Simulation summary

| Formula | Symmetry | Case | Theory | Remark | Result | experiment |
|---|---|---|---|---|---|---|
| cobalt(II) oxide (100)/silver cobalt oxide (10-10) | - | - | r²SCAN+rVV10 with HSE06 band edges | - | valence-band offset (CoO minus AgCoO2) 0.53 eV; conduction-band offset (CoO minus AgCoO2) 1.35 eV | - |
| cobaltic fluoride (CoF3) | C2/c, monoclinic | - | r²SCAN+U | - | C11 68.1 GPa; C12 -16.2 GPa; C13 37.4 GPa; C22 64.2 GPa; C23 25.1 GPa; C33 115 GPa | - |
| zirconium manganese germanide Zr3Mn4Ge4 | Immm, orthorhombic | - | r2SCAN | - | elastic shear modulus 75.9 GPa; modulus of elasticity 185 GPa; Poisson coefficient 0.22; crystallographic density Dx 7.10 g/cm³; inverse volume compressibility 109 GPa; universal anisotropy index A^U 0.31 | - |
| nickel(II) perchlorate (Ni(ClO4)2) | R-3, rhombohedral | - | r²SCAN+rVV10 | - | root-mean-square displacement of Ni along one axis at 0 K 0.044 angstrom; root-mean-square displacement of Cl along one axis at 0 K 0.043 angstrom; root-mean-square displacement of O along one axis at 0 K 0.064 angstrom | - |
| rubidium vanadium nitride RbVN2 | Cmce, orthorhombic | - | r²SCAN+rVV10 | - | volume per atom 18.1 Å³/atom | - |
| MgCd2O3 | Cmc21 | holes | r²SCAN + spin-orbit coupling | The undoped crystal's own electrons and holes change the coefficient by 10 μV/K or more up to 10¹⁸ per cm³ at 900 K, and the second set's often at heavier doping and lower temperature too. Those values hang on the gap, and on giving electrons and holes the same relaxation time. r2SCAN usually makes a gap too narrow. HSE06 gives these bands a gap of 2.27 eV | 900 K Seebeck coefficient when doped to 1e+18 carriers per cubic centimeter 798 μV/K; 900 K Seebeck coefficient when doped to 1e+19 carriers per cubic centimeter 661 μV/K; 900 K Seebeck coefficient when doped to 1e+20 carriers per cubic centimeter 464 μV/K; 900 K Seebeck coefficient when doped to 1e+21 carriers per cubic centimeter 271 μV/K | - |
| CuC10N2H6I4Cl2 | P-1, triclinic | - | r²SCAN+rVV10 | - | volume per atom 17.4 Å³/atom | volume 18.06 Å³/atom (293 K, diffraction) |
| MgZnSi2P4 | I-4 | (103) surface | r2SCAN | may be polar | surface formation energy 1.04 J/m^2 | - |
| Ba8Bi4O17 | P1 | - | r2SCAN | - | valence-band separation Ev1 − Ev2 0.83 eV | - |
| intermetallic VFeCoRu | Pmmm, orthorhombic | - | r2SCAN | - | electric field gradient Vzz at Co 0.88 ×10²¹ V/m²; (Vxx − Vyy)/Vzz at the Co site 0.49; magnitude of the Co quadrupole coupling constant 8.93 MHz; highest pure quadrupole resonance frequency of cobalt 1.87 MHz; electric field gradient Vzz at Ru -5.30 ×10²¹ V/m²; (Vxx − Vyy)/Vzz at the Ru site 0.91 | - |
| V2Se3 | C2/m | - | r²SCAN+rVV10 | - | ΔHf -0.85 eV atom⁻¹ | - |
| hafnium diboride (11-20) covered by aluminum(100), lattice match 4 | - | - | r²SCAN+rVV10 | - | W_sep 3.32 J/m^2; d_min (film–substrate) 2.23 angstrom; contact potential across the interface -0.211 eV | - |
| intermetallic Mg2PdAu6(010) | C2/m, monoclinic | 3.9 Å thick layer | vdW-DF3-opt1 | - | vacuum work function 4.88 eV | - |
| glassy Hf0.53Y0.47O1.24N0.35 | - | - | r²SCAN+rVV10 | a learned potential made the glass | harmonic cV at 100 K 0.137 J/g·K; harmonic cV at 150 K 0.202 J/g·K; harmonic cV at 200 K 0.251 J/g·K; harmonic cV at 250 K 0.287 J/g·K; harmonic cV at 300 K 0.313 J/g·K; harmonic cV at 400 K 0.345 J/g·K | - |
| calcium platinum oxide Ca2Pt3O8 | R-3m, rhombohedral | yttrium on the calcium site (Y(Ca)) | r²SCAN with HSE06 band edges | further charges may be stable | zero-phonon transition energy for hole capture by the q = 0 defect 1.96 eV; reorganization energy for hole capture by the q = 0 defect 0.94 eV; average vibrational quantum for hole capture by a center of charge 0 44 meV; Huang–Rhys factor (lower bound) for hole capture in the 0 charge state 21.2; ΔEb (classical, nonradiative hole capture, q = 0) 0.28 eV; photoluminescence peak energy for radiative recombination of a valence-band hole with the defect in charge state 0 1.02 eV | - |
| W2OF8 | C2/m, monoclinic | (001) in-plane biaxial strain of +3.6% | LDA | - | density of states N(E) averaged over approximately EF ± 0.4 eV 0.493 states/eV per atom; elastic strain energy 4.057 meV/atom; mean in-plane stress (negative in compression) 1.169 GPa | - |
| intermetallic GdAgTl | P-6m2, hexagonal | - | r2SCAN | - | magnetic moment per atom 2.51 Bohr magnetons per atom | - |
| Fe2(O2)F5 | Imma, orthorhombic | - | r²SCAN+U | - | hull distance 147 meV/atom; crystallographic density Dx 3.41 g/cm³ | - |
| intermetallic CoNi12Au3 | P4/mmm, tetragonal | - | PBEsol | - | transverse acoustic velocity vT in polycrystalline form 2.721 km s⁻¹; Debye temperature from elastic constants 400.1 K | - |
| Na4EuGe2S6 | C2, monoclinic | - | r2SCAN | - | electron effective mass me* at 7° from a 0.65 m₀; electron effective mass along the b axis 0.66 m₀; effective electron mass at 7° to the ab-plane normal 2.2 m₀ | - |
| Ti4SnC2P | P-6m2 | - | r2SCAN | - | bulk elastic modulus 165 GPa | - |
| glassy Si0.56Al0.44O1.55N0.153 | - | - | r²SCAN+rVV10 | a learned potential made the glass | harmonic cV at 100 K 0.244 J/g·K; harmonic cV at 150 K 0.405 J/g·K; harmonic cV at 200 K 0.543 J/g·K; harmonic cV at 250 K 0.659 J/g·K; harmonic cV at 300 K 0.754 J/g·K; harmonic cV at 400 K 0.895 J/g·K | - |
| amorphous TiO2 | - | W on Ti's site, mean over sites | HSE06 | this method missed its lab check; a learned potential made the glass; only 3 of 6 sites gave a value | unrelaxed charge transition level from E_VBM, +2 → +1 in the +2 geometry 4.05 eV; EC − Et, vertical transition +2 → +1 0.19 eV | - |
| barium tantalum oxide Ba3Ta2O8 | R-3m, rhombohedral | - | MS-B86bl | - | volume per atom 18.1 Å³/atom | - |
| PtSn2 on aluminum nitride (10-10) | - | - | r²SCAN with HSE06 band edges | this method failed its lab check | n-type Schottky barrier height 2.74 eV; p-type Schottky barrier height 2.87 eV | - |
| PbFCl-type EuOCl | P4/nmm | - | r2SCAN | - | electric field gradient Vzz at O -2.06 ×10²¹ V/m²; (Vxx − Vyy)/Vzz at the O site 0.00; magnitude of the O quadrupole coupling constant 1.28 MHz; highest pure quadrupole resonance frequency of oxygen 0.383 MHz; electric field gradient Vzz at Cl -1.37 ×10²¹ V/m²; (Vxx − Vyy)/Vzz at the Cl site 0.00 | - |
| intermetallic PdPt3Zn4 | P4/mmm, tetragonal | - | N12 | - | ΔHf -0.60 eV atom⁻¹ | - |
| intermetallic Sc3Co2 | C2/m, monoclinic | - | PBEsol | - | ΔHf -0.27 eV atom⁻¹ | - |
| Zr8O2N(0001) | P-3m1, trigonal | - | r2SCAN | - | surface formation energy 1.45 J/m^2 | - |
| copper vanadium sulfide CuV2S4 | F-43m, cubic | - | r2SCAN | - | average volume of copper atoms by Bader partitioning 13.1 Å3; average volume of vanadium atoms by Bader partitioning 9.3 Å3; average volume of sulfur atoms by Bader partitioning 21.9 Å3 | - |
| Pb4Bi2S7 | R-3m | - | r²SCAN+rVV10 | - | valence-band separation Ev1 − Ev2 0.33 eV | - |
| intermetallic Zr6InSn | P-6m2, hexagonal | - | r2SCAN | - | 4d-projected electron count per Zr site in the occupied bands 3.1; barycentre of the filled part of the Zr 4d band referenced to the Fermi energy -1.52 eV; 5s-projected electron count per In site in the occupied bands 1.1; barycentre of the filled part of the In 5s band referenced to the Fermi energy -6.32 eV; 5p-projected electron count per In site in the occupied bands 2.4; barycentre of the filled part of the In 5p band referenced to the Fermi energy -2.41 eV | - |